Task: estimate the DFT (PBEsol) result for TiPd2O6 in P-31m.
Answer: volume 10.3 Å³ per atom

Task: estimate the DFT (r2SCAN) result for Fe3Co4 in R-3m.
Answer: volume 11.3 Å³ per atom

Task: estimate the DFT (r2SCAN) result for Si2CGe in I-42d (-1.5% (001) biaxial strain).
Answer: volume 14.6 Å³ per atom

Task: estimate the MACE-MPA-0 (machine-learned potential) result for Hf2CrMn2Fe in C2/m.
Answer: volume 14.5 Å³ per atom

Q: What does DFT (LDA) give for U2PtC2 in I4/mmm?
A: The volume is 14.7 Å³ per atom.

Q: What does DFT (r2SCAN) give for Mg4Hg4TeSSe6 in Cm?
A: The volume is 28.2 Å³ per atom.

Task: estimate the DFT (r2SCAN) result for Ta2MnSi3 in P63/mmc.
Answer: volume 13.2 Å³ per atom

Task: estimate the hybrid DFT (HSE06) result for Zr2TiO6 in P42/mnm.
Answer: volume 11.9 Å³ per atom

Q: What does r2SCAN+rVV10 give for Ca4CoNi2C5 in C2/m?
A: The volume is 15.4 Å³ per atom.

Q: What does DFT (r2SCAN) give for Cu2Sc2O5 in Pna21?
A: The volume is 11.2 Å³ per atom.
In experiments on it, the volume is 11.26 Å³/atom (diffraction).

Task: estimate the DFT (r2SCAN) result for MgTiPd2 in P4/mmm.
Answer: volume 16.0 Å³ per atom

Q: What does hybrid DFT (HSE06) give for rock-salt lead monoselenide (-1.2% (110) biaxial strain)?
A: The volume is 29.0 Å³ per atom.
As measured, unstrained PbSe (Fm-3m) has a volume of 28.71 Å³/atom (diffraction).

Q: What does DFT (r2SCAN) give for Nb5Si2P in I4/mcm?
A: The volume is 15.8 Å³ per atom.

Q: What does DFT (r2SCAN) give for ZnGa12Al6 in R-3?
A: The volume is 17.8 Å³ per atom.

Q: What does BEEF-vdW give for Al2S2Se in Imm2?
A: The volume is 23.5 Å³ per atom.

Task: estimate the DFT (r2SCAN) result for Mg5Zn3 in C2/m.
Answer: volume 19.0 Å³ per atom

Q: What does DFT (PBEsol) give for AgBi2S3Cl in P21/m?
A: The volume is 22.5 Å³ per atom.
When it is measured, the volume is 23.39 Å³/atom (diffraction).

Task: estimate the DFT (r2SCAN) result for AgGa3Al4 in Imm2.
Answer: volume 17.4 Å³ per atom

Task: estimate the DFT (r2SCAN) result for NbIr3 in Pm-3m.
Answer: volume 14.8 Å³ per atom
Experiment gives it a volume of 14.72 Å³/atom (diffraction).

Task: estimate the DFT (r2SCAN) result for HfV3Ga2N2 in P3m1.
Answer: volume 12.7 Å³ per atom

Task: estimate the r2SCAN+rVV10 result for Cs2BaCu2Cl6 in C2/m.
Answer: volume 31.7 Å³ per atom

Q: What does hybrid DFT (HSE06) give for Hg3ZnSe4 in I-42m?
A: The volume is 27.7 Å³ per atom.

Q: What does hybrid DFT (HSE06) give for Rb2Zn2AsSb in P-6m2?
A: The volume is 31.6 Å³ per atom.

Task: estimate the r2SCAN+U result for Ra2UF8 in C2/m.
Answer: volume 16.6 Å³ per atom